Q: What does DFT-r2SCAN give for Zn5Mg3 (Cmmm)?
A: The E_form is -0.02 eV per atom.

Q: What does DFT-r2SCAN give for BePdMn (P4/mmm)?
A: The E_form is -0.35 eV per atom.

Task: estimate the r2SCAN+rVV10 result for InBiS2 (R-3m).
Answer: E_form -0.42 eV per atom

Q: What does DFT-r2SCAN give for Ni6PtGe4 (P3m1) (remark: doubtful: it includes the strain energy of another functional's geometry)?
A: The E_form is -0.20 eV per atom.

Q: What does DFT-r2SCAN give for FeCo3Ni3 (R3)?
A: The E_form is -0.03 eV per atom.

Q: What does DFT-r2SCAN give for Mg5Au2In2 (Cmce)?
A: The E_form is -0.30 eV per atom.

Task: estimate the DFT-r2SCAN result for Sc6Ru5 (Immm).
Answer: E_form -0.50 eV per atom

Task: estimate the DFT-r2SCAN result for Pt6MgSc5 (Immm).
Answer: E_form -1.25 eV per atom

Task: estimate the DFT-r2SCAN result for Ba2Au4Zn3Ga (P-4m2).
Answer: E_form -0.56 eV per atom

Task: estimate the r2SCAN+rVV10 result for Zn2Cs2S3 (C2/m).
Answer: E_form -1.17 eV per atom

Task: estimate the DFT-r2SCAN result for Ga2FeCoSr4As2O6 (P-4m2).
Answer: E_form -2.05 eV per atom

Q: What does DFT-r2SCAN give for MgBi2O5 (Pbca)?
A: The E_form is -1.54 eV per atom.

Q: What does r2SCAN+U give for Mo4Cr2O9 (P-3c1)?
A: The E_form is -2.07 eV per atom.

Task: estimate the r2SCAN+D3(BJ) result for BTeF (P3m1).
Answer: E_form -1.10 eV per atom

Q: What does AM05 give for C15 Ir2Nd?
A: The E_form is -0.65 eV per atom.
As measured, it has a formation enthalpy of -202.8 kJ/mol (powder, direct synthesis calorimetry).

Task: estimate the r2SCAN+rVV10 result for BiAu2Sb3 (R-3).
Answer: E_form -0.04 eV per atom

Q: What does DFT-PBEsol give for Sb4N6S (Pnnm)?
A: The E_form is 0.88 eV per atom.

Q: What does DFT-PBEsol give for PdLaP (P6_3/mmc)?
A: The E_form is -1.34 eV per atom.

Q: What does OFR2 give for TiPdS2 (P-6m2)?
A: The E_form is -0.99 eV per atom.

Q: What does SevenNet-0 (machine-learned potential) give for Ta2V3Rh (R-3m)?
A: The E_form is -0.27 eV per atom.

Task: estimate the DFT-r2SCAN result for Ga5RhSc2 (I4/mmm).
Answer: E_form -0.60 eV per atom

Task: estimate the r2SCAN+D4 result for PtHfTe4 (Pmn21).
Answer: E_form -0.67 eV per atom

Task: estimate the DFT-r2SCAN result for GaPt5Pd2 (Pbam).
Answer: E_form -0.25 eV per atom

Task: estimate the DFT-PBEsol result for Cu2O (Fd-3m).
Answer: E_form -0.15 eV per atom
In the lab, Cu2O (cubic, Pn-3m) shows a formation enthalpy of -168.6 kJ/mol.

Q: What does SevenNet-0 (machine-learned potential) give for Al3CuIrMo (P2/m)?
A: The E_form is -0.34 eV per atom.

Task: estimate the DFT-r2SCAN result for LiCaYF6 (P3).
Answer: E_form -4.10 eV per atom

Q: What does PET-OMat-S (machine-learned potential) give for Gd2Ag2In (P4/mbm)?
A: The E_form is -0.38 eV per atom.

Q: What does r2SCAN+rVV10 give for GaKSe3 (P1)?
A: The E_form is -0.87 eV per atom.

Task: estimate the DFT-PBEsol result for Au2La3Si4 (C2/m).
Answer: E_form -0.88 eV per atom

Task: estimate the r2SCAN+rVV10 result for AuCu3-type Bi3La.
Answer: E_form -0.64 eV per atom

Task: estimate the DFT-HSE06 result for Ga2In2P3As (R3m) (remark: doubtful: it includes the strain energy of another functional's geometry).
Answer: E_form -0.39 eV per atom

Q: What does DFT-r2SCAN give for KAsO3 (P2_12_12_1)?
A: The E_form is -1.66 eV per atom.